Compound & Symmetry & Functional & Result & measured \\
\hline
galena (PbS) & Fm-3m, No. 225 & HSE & theoretical band gap 0.92 eV & band gap 0.41 eV (powder, diffuse reflectance) \\
In$_{4}$SnTeS$_{4}$ & R3m, No. 160 & HSE & theoretical least direct gap 0.58 eV & - \\